Simulation summary

1. tetragonal tantalum dioxide (I4_1/a), positive charge carriers (holes): HSE06 with spin–orbit coupling thermopower at room temperature for a doping level of 1e+18 cm⁻³ 712 uV/K, thermopower at room temperature for a doping level of 1e+19 cm⁻³ 514 uV/K, thermopower at room temperature for a doping level of 1e+20 cm⁻³ 316 uV/K, thermopower at room temperature for a doping level of 1e+21 cm⁻³ 120 uV/K
2. rhombohedral Mg2FeNbO6 (magnesium iron niobium oxide) (R3): r2SCAN+U rms vibrational amplitude of magnesium along a single axis at T = 0 K 0.050 Å, rms vibrational amplitude of iron along a single axis at T = 0 K 0.039 Å, rms vibrational amplitude of niobium along a single axis at T = 0 K 0.032 Å, rms vibrational amplitude of oxygen along a single axis at T = 0 K 0.053 Å
3. YRh2 (P63/mmc): DFT (r2SCAN) ε′(633 nm) -2.7, imaginary part of the dielectric function at 633 nm 30
4. KNaN (C2/m): r2SCAN+rVV10 formation energy from the elements -0.10 eV/atom
5. monoclinic Cu2HgSnSe3S (Cm), Er substitutional on Hg: r2SCAN with HSE06 band edges (remark: 4f levels left out) donor level (1+/0) above Ev 0.40 eV, donor level (1+/0) below Ec 0.01 eV
6. baghdadite (Ca3ZrSi2O9), F substitutional on O, Wyckoff position 4e at (0.34, 0.61, 0.02): hybrid DFT (HSE06) donor level (1+/0) above Ev 5.34 eV, donor level (1+/0) below Ec 0.99 eV, acceptor level (0/1−) above Ev 6.14 eV, acceptor level (0/1−) below Ec 0.20 eV
7. tetragonal La2Rh4GeSi3 (P-4m2): DFT (r2SCAN) Ge NQCC (absolute value) 39.5 MHz, max. NQR freq. (Ge) 6.59 MHz
8. orthorhombic NaBiPaS4 (sodium bismuth protactinium sulfide) (Imma): r2SCAN+rVV10 cell volume per atom 28.0 Å3/atom
9. orthorhombic PuTeBr (Cmcm): r2SCAN+rVV10 shifted to the HSE06 gap refractive index for 589 nm light polarised parallel to the a-axis 2.62, refractive index nb at 589 nm 2.28, refractive index nc at 589 nm 2.70
10. hexagonal Ta-Ni-Al compound TaNi6Al (P6_3/mmc): DFT (r2SCAN) absorptive part of the interband relative permittivity at 0.5 eV 43, absorptive part of the interband relative permittivity at 0.75 eV 37, absorptive part of the interband relative permittivity at 1 eV 45, absorptive part of the interband relative permittivity at 1.25 eV 42, absorptive part of the interband relative permittivity at 1.5 eV 43, absorptive part of the interband relative permittivity at 2 eV 35
11. BaAgP3O9 (P212121), neutral Ba vacancy, Ba-rich: DFT (r2SCAN) unrelaxed formation energy E_f 10.49 eV
12. BaMg5Sb4 (P-3m1): r2SCAN+rVV10 cell volume per atom 29.0 Å3/atom
13. tetragonal Hf-Pt-Ag compound Hf2Pt3Ag (P4mm): DFT (r2SCAN) shortest Hf–Pt bond length 2.74 Å, NN Pt–Pt separation 2.80 Å, shortest Pt–Ag bond length 2.81 Å
14. rhombohedral Al2O3(0001)/InSe monolayer: r2SCAN+rVV10 (remark: this method missed its lab check) bulk static εr of the film material along the surface normal 11.2, bulk ε∞,zz of the film material (z along the film normal) 3.08
15. rock-salt hafnium nitride: AM05 a-axis lattice constant 4.498 Å [experimental value: a = 4.527 Å (powder X-ray diffraction)]
16. orthorhombic Co-Pt compound CoPt5 (Cmmm): r2SCAN with spin–orbit coupling μ₀M_spin 0.50 T